Crystal, Symmetry, Case, Method, Remark, Result, expt.
NiTi martensite, -, +2.4% shear deformation between [100] and [010], PET-OMat-S (machine-learned potential), -, lowest optical phonon frequency at Γ (imaginary shown as negative) 147.4 cm^-1, -
trigonal sodium calcium neptunium bromide (NaCaNpBr6), P-31c, -, r²SCAN+rVV10, -, energy above the ground-state hull 46 meV/atom; cohesion energy 3.89 eV atom⁻¹; volumetric mass density 4.37 g/cm3; E_form (SOC) -1.961 eV atom⁻¹, -
orthorhombic scandium molybdenum germanide (ScMoGe), Pnma, -, DFT (r2SCAN), -, electric field gradient V_zz at Sc 1.29 ×10²¹ V/m²; quadrupole asymmetry parameter for scandium 0.46; magnitude of the Sc quadrupole coupling constant 6.87 MHz; frequency of the uppermost Sc NQR line 1.44 MHz; electric field gradient V_zz at Mo 5.13 ×10²¹ V/m²; quadrupole asymmetry parameter for molybdenum 0.80, -
hexagonal potassium zinc phosphide (KZnP), P-6m2, "(11-20) surface, 6.0 Å thick", r²SCAN+rVV10, -, E_vac − E_VBM 3.90 eV, -
triclinic W2MoCrC3N, P1, -, DFT (r2SCAN), -, theoretical E_g 0.00 eV, -
monoclinic magnesium manganese bromide (MgMn2Br6), C2/m, -, r²SCAN+U+rVV10, -, elastic constant C46 7.8 GPa, -
HgZn7S6Se2, P3m1, -, DFT-PBEsol, -, elastic constant C13 44.50 GPa; elastic constant C33 136.3 GPa; elastic constant C44 24.96 GPa; Poisson's ratio (Voigt–Reuss–Hill average) 0.319; polycrystalline P-wave velocity 4.676 km/s; aggregate shear-wave velocity V_S 2.410 km/s, -
monoclinic cesium cerium tin selenide (Cs2CeSnSe4), P2/m, -, r²SCAN+rVV10 shifted to the HSE06 gap, -, "theoretical energy difference ΔE (absorption onset minus band gap) 0.16 eV; direct optical absorption onset E_onset at 10 μm⁻¹ 1.35 eV; coefficient of direct absorption for 589 nm light 2.9 per μm; ideal solar cell efficiency η (thickness L = 0.5 μm, direct absorption) 22.6 %", -
monoclinic lanthanum oxyorthosilicate (La2SiO5), C2/c, "oxygen vacancy defect, Wyckoff 4e, x = 0, y = 0.25, z = 0.25", r²SCAN with HSE06 band edges, further charges may be stable, E(2+/1+) - E_VBM 3.60 eV; E_CBM - E(2+/1+) 1.97 eV; E(1+/0) - E_VBM 3.63 eV; E_CBM - E(1+/0) 1.94 eV, -
orthorhombic scandium cobalt silicide (Sc2Co3Si4), Cmce, -, DFT (r2SCAN), -, "intraband plasma frequency 3.02 eV; root mean square (RMS) electron velocity on the Fermi surface 3.18 ×10⁵ m/s; electrical resistivity times electron MFP 19.2 ×10⁻¹⁶ Ω m²; minimum plasma frequency 2.66 eV; ω_p,max 3.42 eV; figure of merit ρλ along the optimal transport axis 15.6 ×10⁻¹⁶ Ω m²", -
orthorhombic MgInGa intermetallic, Amm2, -, DFT (r2SCAN), -, ρ × λ (worst axis) 9.32 ×10⁻¹⁶ Ω m², -
CoNi2Rh, I-4m2, -, DFT (r2SCAN), -, "intraband plasma frequency 5.91 eV; root mean square (RMS) electron velocity on the Fermi surface 4.31 ×10⁵ m/s; electrical resistivity times electron MFP 7.44 ×10⁻¹⁶ Ω m²; minimum plasma frequency 5.83 eV; ω_p,max 6.05 eV; figure of merit ρλ along the optimal transport axis 6.89 ×10⁻¹⁶ Ω m²", -
rhombohedral nickel disulfide (NiS2), R-3m, -, r²SCAN+rVV10, -, atomic volume 18.6 Å³ per atom, "NiS2 (Pa-3): volume 15.32 Å³/atom (295 K, diffraction)"
orthorhombic nickel gallium germanide (Ni4GaGe), Pmc21, "(130) surface, nonmagnetic calculation", r²SCAN+rVV10, -, surface energy σ 1.98 J/m², -
WTe2 on MoTe2, -, -, r²SCAN+rVV10, -, binding energy E_b 17.11 meV/Å²; separation between the two sheets 3.897 angstrom; interface dipole -0.048 eV, -
monoclinic rubidium cerium chloride (RbCe2Cl6), C2/c, -, r²SCAN+U shifted to the HSE06 gap, -, "theoretical energy difference ΔE (absorption onset minus band gap) 0.22 eV; direct optical absorption onset E_onset at 10 μm⁻¹ 1.16 eV; coefficient of direct absorption for 589 nm light 3.3 per μm; ideal solar cell efficiency η (thickness L = 0.5 μm, direct absorption) 23.6 %", -
Bi2O3, P63mc, -, DFT (r2SCAN), -, theoretical E_g 1.97 eV, Bi2O3 (P21/c): band gap 2.8 eV (approximate)
trigonal ZrGe2O6, P-31m, -, DFT (r2SCAN), -, "aa component of the lattice thermal conductivity tensor at 300 K (BTE with r2SCAN force constants) 17.74 W/(m K); κ_ph(300 K) parallel to b from the Peierls–Boltzmann equation at the r²SCAN level 17.74 W/(m K); lattice thermal conductivity along the c axis at 300 K (BTE, r2SCAN) 15.90 W/(m K); phonon MFP at 50% of cumulative κ_L at 300 K from the Boltzmann transport equation with r2SCAN 53.9 nm; r2SCAN-BTE orientationally averaged lattice thermal conductivity at 300 K in the isotopically pure limit 17.55 W/(m K); fractional four-phonon contribution to the inverse lifetime of heat-carrying phonons at 300 K from Boltzmann transport theory at the r2SCAN level 2.3 %", -
monoclinic potassium rubidium bismuth sulfide (KRbBi2S4), C2, -, PET-OMAD-S (machine-learned potential), -, lowest optical phonon frequency at Γ (imaginary shown as negative) 45.19 cm^-1, -
tetragonal Pd4CuAu3 intermetallic, I4/mmm, -, DFT (r2SCAN), -, d_NN(Pd–Au) 2.74 angstrom; d_NN(Pd–Cu) 2.74 angstrom; nearest-neighbour spacing d(Au–Au) 2.80 angstrom, -
RbSc2F7, Cmmm, -, DFT (r2SCAN), -, bulk elastic modulus 84 GPa, -
Cr3Si-type Nb3Rh, -, -, DFT (r2SCAN), -, "phonon-limited resistivity at 300 K along the most conductive direction (r2SCAN) 33.16 μΩ cm; ρ_max/ρ_min over crystal directions in r2SCAN 1.00; phonon-limited resistivity at 77 K from the Ziman formula (r2SCAN) 4.89 μΩ cm; r2SCAN relative temperature coefficient of the electron-phonon resistivity, d(ln ρ)/dT, at 300 K 0.364 % per K; Drude mean free time of electrons at 300 K from the r2SCAN functional 9.9 fs; r2SCAN plasma frequency 3.87 eV", -
fischesserite Ag3AuSe2, -, "fluorine atom occupying a selenium lattice site, growth conditions giving the lowest defect formation energy", r²SCAN with HSE06 band edges, -, ΔE_f(q = +1) with the Fermi energy at the VBM 0.41 eV; ΔE_f(q = -1) with the Fermi energy at the VBM 1.94 eV, -
tetragonal Mn6CoRh intermetallic, P4/mmm, -, r²SCAN+SOC, -, MAE per unit volume 1.21 MJ/m³; magneto-crystalline anisotropy energy E_MCA 0.12 meV per magnetic atom; magnetic anisotropy field H_K 3.5 T; dimensionless magnetic hardness (κ) 1.42; upper limit of the energy product 151 kJ/m³; magnetization due to electron spin 0.87 T, -
cubic BaSnO3, Pm-3m, -, r²SCAN+rVV10, -, bulk elastic modulus 164 GPa, "bulk modulus 145.8 GPa (polycrystal, 95% dense, ultrasonic pulse-echo)"
tetragonal thallium indium diselenide (TlInSe2), I-42d, -, r²SCAN+rVV10, -, heat of formation -0.59 eV atom⁻¹, -
La(CN2)F, P21/m, -, DFT (r2SCAN), -, lattice vibrational free energy at 50 K 89 meV/atom; lattice vibrational free energy at 100 K 87 meV/atom; lattice vibrational free energy at 200 K 77 meV/atom; lattice vibrational free energy at 298 K 59 meV/atom; lattice vibrational free energy at 600 K -30 meV/atom; lattice vibrational free energy at 1000 K -199 meV/atom, -
tetragonal ScPt4ZnGa2 intermetallic, P4/mmm, -, DFT (r2SCAN), -, "optical dielectric constant (real part, 633 nm) -0.83; imaginary part of the dielectric function at 633 nm 15", -
tetragonal lithium sodium silver oxide (LiNa2AgO2), I4/mmm, -, hybrid DFT (HSE06), -, theoretical E_g 3.25 eV, -
Sr2Ca2Ga3, C2/m, -, DFT (r2SCAN), -, hyperbolic bandwidth 0.00 eV; average interband ε₂ between 800 and 2500 nm 28, -
trigonal AlSnAsO6, P-31c, -, DFT (r2SCAN), -, n(Al 3p) per atom summed over filled states 0.6; Al 3p-band center vs. VBM (occupied states) -3.86 eV; n(Sn 5s) per atom summed over filled states 0.7; Sn 5s-band center vs. VBM (occupied states) -6.94 eV; n(Sn 5p) per atom summed over filled states 0.9; Sn 5p-band center vs. VBM (occupied states) -4.50 eV, -
kieserite-type NiSeO4·H2O, -, -, r²SCAN+U, -, elastic constant C11 134 GPa; elastic constant C12 56.9 GPa; elastic constant C13 34.4 GPa; elastic constant C22 95.9 GPa; elastic constant C23 33.5 GPa; elastic constant C33 94.8 GPa, -